Calculated properties

With r2SCAN, we obtain for Ir2MnHf (Fm-3m, cubic) a computed band gap with spin-orbit coupling of 0.00 eV.
With r²SCAN+rVV10, we obtain for Y8Si3PTe3 (R-3m) an interband ε2 (3 eV) of 8.9 and an interband ε2 (5 eV) of 8.2.
Calculations on SnIn3Pt2Ca2 (Cm, monoclinic) with r2SCAN yield a formation energy of -0.82 eV/atom.
Calculations on SnNiCu2Se4 (C2, monoclinic) with r2SCAN yield a shear modulus of 23.9 GPa, a Young's modulus of 63.7 GPa, a Poisson ratio of 0.33, a density of 5.79 g/cm³, a hydrostatic bulk modulus of 63.3 GPa and a universal anisotropy index of 1.0.
Calculations on Cd2Ti (P4/nmm, tetragonal) with HISS (remark: doubtful) yield a density of states within about 0.2 eV of the Fermi level of 0.408 states/eV per atom.
With PET-OMat-S (machine-learned potential), we obtain for InFeMn2 (F-43m, cubic) (remark: not the ground state) an elastic constant C11 of 89.08 GPa, an elastic constant C12 of 89.87 GPa and an elastic constant C44 of 69.74 GPa.
Calculations on SrAgGa2 (Cmcm) with r2SCAN yield an elastic constant (C44) of 26.1 GPa, an elastic constant (C55) of 40.1 GPa and an elastic constant (C66) of 27.1 GPa.
Calculations on SnGeO4 (Cmmm, orthorhombic) with r2SCAN yield a bulk modulus of 230 GPa.
With r2SCAN, we obtain for Ga2CuSe3S (P1, triclinic) a magnetisation of 0.031 T and a spin polarisation at Fermi level of -27 %.
Calculations on BaHo2CuO5 (Pnma) with r²SCAN+U yield a mean field temperature without 4f moments of 28 K, a Curie Weiss temperature without 4f moments of -30 K, a magnon bandwidth of 15 meV, a fastest magnon speed of 12 km/s and a slowest magnon speed of 1.3 km/s.
With r2SCAN, we obtain for the (001) face of SnInAg5 (C2/c, monoclinic) a surface energy of 0.82 J/m2.
Calculations on wurtz-stannite GaCd2AgS4 (at the r²SCAN equilibrium geometry) with G₀W₀@r²SCAN yield a computed band gap of 2.41 eV. Experimentally, it has a band gap of 2.28 eV (single crystal, 297 K, optical absorption edge).
Calculations on PbCu2Te3 (Imm2, orthorhombic) with PBEsol yield a density of states within about 0.2 eV of the Fermi level of 0.554 states/eV per atom, a shear modulus (Hill average) of 13.23 GPa, a Young's modulus (Hill average) of 36.48 GPa, a Poisson's ratio (Hill average) of 0.379, a longitudinal speed of sound in a polycrystal of 3.144 km/s and a transverse speed of sound in a polycrystal of 1.388 km/s.
Calculations on zinc-blende AlAs (F-43m) (+1.5% uniaxial strain along [110]) with HSE06 yield a computed band gap of 2.00 eV. Experimentally, unstrained AlAs (F-43m) has a band gap of 2.23 eV.
With r2SCAN, we obtain for AuPt4Ti5 (P4/mmm, tetragonal) a resistivity times mean free path along worst axis of 14.6 ×10⁻¹⁶ Ω m².
With r2SCAN, we obtain for S on Si's site next to Zn on Si's site in diamond cubic Si (Fd-3m) a lowest energy found relative to the nearest pair (charge 0, 3.85 Å apart) of 1.21 eV, a lowest energy found relative to the nearest pair (charge 0, 4.52 Å apart) of 1.47 eV and a lowest energy found relative to the nearest pair (charge 0, 5.45 Å apart) of 1.62 eV.